Simulation summary

Within PBEsol+DMFT, tetragonal BaZrCo2 (P4/mmm, No. 123) is found to have a γ of 20.596 mJ/(mol K²).

Within r2SCAN, NbPd9Al2 (P4/mmm) is found to have a distance to the convex hull of 6 meV atom⁻¹, a cohesive energy (E_coh) of 4.80 eV atom⁻¹, a Fermi-level density of states of 0.35 per eV per atom, a γ_band of 10.0 mJ/(mol K²) and a ρ of 10.35 g/cm3.

tetragonal CoNi5 (P4/mmm, No. 123) (+1% (001) biaxial strain) was studied in PBEsol+DMFT, where its γ equals 121.14 mJ/(mol K²).

tetragonal YNb2Co2 (I4/mmm, No. 139) was studied in r2SCAN, where its distance to the convex hull equals 96 meV atom⁻¹, its cohesive energy (E_coh) equals 5.29 eV atom⁻¹, its Fermi-level density of states equals 0.66 per eV per atom, its γ_band equals 7.75 mJ/(mol K²) and its ρ equals 7.33 g/cm3.

rhombohedral AgNiSe2 (R-3m, No. 166) was studied in r2SCAN, where its distance to the convex hull equals 61 meV atom⁻¹, its cohesive energy (E_coh) equals 3.36 eV atom⁻¹, its Fermi-level density of states equals 0.42 per eV per atom, its γ_band equals 4.00 mJ/(mol K²) and its ρ equals 6.48 g/cm3.

cubic CrRu3 (Pm-3m, No. 221) was studied in PBEsol+DMFT, where its γ equals 12.788 mJ/(mol K²).

As measured, Ni3In (P63/mmc) has a Sommerfeld coefficient of 51.6 mJ/(mol K²) (with the phonons' share taken from Ni₃Sn, at a low temperature, from the heat capacity, on a sintered polycrystal). L12 Ni3In (+1.2% uniaxial strain parallel to [001]) was studied in PBEsol+DMFT, where its γ equals 26.544 mJ/(mol K²).

Within r2SCAN+U, rhombohedral CoGeF6 (R-3, No. 148) is found to have an isochoric heat capacity CV at T = 50 K of 25.6 J/(mol K), an isochoric heat capacity CV at T = 100 K of 70.4 J/(mol K), an isochoric heat capacity CV at T = 200 K of 130.4 J/(mol K), an isochoric heat capacity CV at T = 298 K of 160.0 J/(mol K), an isochoric heat capacity CV at T = 600 K of 188.0 J/(mol K) and an isochoric heat capacity CV at T = 1000 K of 195.2 J/(mol K).